Calculated properties

We ran PBEsol+DMFT at 600 K with a fixed double counting on tetragonal FeBe3 (I4/mmm, no. 139) (double counting: fixed, kelvin: 600) and found that its relative DMFT spectral weight of the magnetic ions at the poorer gap edge (taken as 0 for no gap or a gap set by a wide band) is 0.0 %.
We ran r2SCAN meta-GGA on hexagonal Sr6CdPb2 (P-62m, no. 189) and found that its volume is 40.0 A^3/atom.
Experimentally, Cu2MnAl (Fm-3m) has a Debye temperature of 330 K (calorimetric, low-temperature specific heat). We ran PBEsol, from the elastic constants on Cu2MnAl Heusler alloy (Fm-3m) and found that its compressional wave speed in the polycrystal is 5.50 km s⁻¹, its shear-wave speed in the polycrystal is 2.69 km s⁻¹ and its θD from the elastic constants Cij is 352 K.
When monoclinic CsNaAs2O6 (C2, no. 5) is calculated with r2SCAN meta-GGA, the crystal density is 3.45 g/cc, the formation energy with respect to competing phases is 43 meV per atom and the atomisation energy per atom is 4.07 eV/atom.
When rhombohedral Y2Co15Zn2 (R-3m, no. 166) (double counting: fixed, kelvin: 600) is calculated with PBEsol+DMFT at 600 K with a fixed double counting, paramagnetic, the DMFT gap in the paramagnetic phase is 0.0 eV, the m*/m_band (DMFT) is 2.2, the Sommerfeld constant per formula unit calculated within DMFT is 285.6 mJ/(mol K²), the max. long-lived local moment mz (DMFT, PM phase) is 0.7 Bohr magnetons and the largest equal-time local moment ⟨m_z²⟩^(1/2) from dynamical mean-field theory (DMFT) is 1.58 Bohr magnetons.
We ran r2SCAN+D3(BJ) on tetragonal KCuTe (P4/nmm, no. 129) and found that its lowest zone-center optical phonon frequency (negative if imaginary) is -30.29 cm-1.
When MgGeS3 (R-3) is calculated with PET-OMAD-S (machine-learned potential), the bulk elastic modulus is 76 GPa.
When tetragonal Hf2Ni (I4/mcm, no. 140) is calculated with r2SCAN meta-GGA, the mean density of states in a window of roughly ±0.2 eV centred on EF is 0.809 states/eV per atom.
When trigonal Li5O2F (P3m1, no. 156) is calculated with HSE06 hybrid DFT, the theoretical minimum direct energy gap is 5.95 eV.
We ran r2SCAN+rVV10 on rhombohedral CaHBr (R-3m, no. 166) and found that its net magnetic moment μ is 0.00 μ_B/atom.
When monoclinic CuMn2O4H (C2/m, no. 12) is calculated with r2SCAN meta-GGA, the net magnetic moment μ is 0.00 μ_B/atom.
We ran DFT (PBEsol) on rock-salt HfC (Fm-3m) (+3% shear strain between [001] and [110]) (remark: without LO-TO splitting) and found that its highest-frequency Γ mode without LO–TO splitting is 461 cm-1.
As measured, Cs2S (Pnma) has a formation enthalpy of -360 kJ/mol (298 K). We ran r2SCAN+rVV10 on hexagonal Cs2S (P6_3/mmc, no. 194) and found that its enthalpy of formation is -1.24 eV/atom.
When orthorhombic IrInSn (Fddd, no. 70) is calculated with r2SCAN meta-GGA, the enthalpy of formation is -0.21 eV/atom.
When hexagonal CsK3Au3 (P6_3/m, no. 176) is calculated with r2SCAN meta-GGA, the planar-surface αs is 71 %, the visible light transmittance of a film 200 nm thick is 0.0 % and the second-largest principal plasma energy ħω_p as a fraction of the largest is 0.35.
When trigonal HfTi2N3 (P-3m1, no. 164) is calculated with SevenNet-0 (machine-learned potential) (remark: without LO-TO splitting), the highest-frequency Γ mode without LO–TO splitting is 545 cm-1.
We ran GW (G0W0 from PBE) on brucite (MgH2O2) and found that its theoretical E_gap is 7.47 eV.
When trigonal In2AlAs3 (P-3m1, no. 164) is calculated with DFT-LDA, the elastic tensor component C33 is 105.2 GPa, the elastic tensor component C44 is 43.47 GPa, the VRH Poisson's ratio is 0.339, the longitudinal sound speed in the polycrystalline material is 4.306 km s⁻¹, the speed of sound (shear waves, polycrystal) is 2.127 km s⁻¹ and the Debye temperature derived from elastic moduli is 259.4 K.
We ran at 0 K, r2SCAN+rVV10 on CsZnP (P-6m2) and found that its max. clamped EO coefficient rij is 1.93 pm/V, its highest clamped EO figure of merit n³r is 44.3 pm/V and its clamped (n³r/ε)_max with ε along the field is 3.82 pm/V.
When monoclinic Dy3Sc2S6 (C2/m, no. 12) (wavelength: 555, thickness: 200) is calculated with PBEsol, from the optical spectrum, the free-carrier plasma energy is 4.39 eV.
As measured, TiN (Fm-3m) has a volume of 9.49 Å³/atom (diffraction). When rock-salt TiN (Fm-3m) is calculated with r2SCAN meta-GGA, the volume is 9.5 A^3/atom.
When rhombohedral Lu3(BO3)(CO3)3 (R-3c, no. 167) is calculated with r2SCAN meta-GGA, the theoretical E_gap is 5.34 eV.
We ran r2SCAN+rVV10 on hexagonal LuAuIn (P-62m, no. 189) and found that its crystal density is 12.56 g/cc, its formation energy with respect to competing phases is -63 meV per atom, its atomisation energy per atom is 4.49 eV/atom and its Fermi-level density of states is 0.29 per eV per atom.
We ran r2SCAN+rVV10 on rhombohedral NaInSe2 (R-3m, no. 166) and found that its net magnetic moment μ is 0.00 μ_B/atom.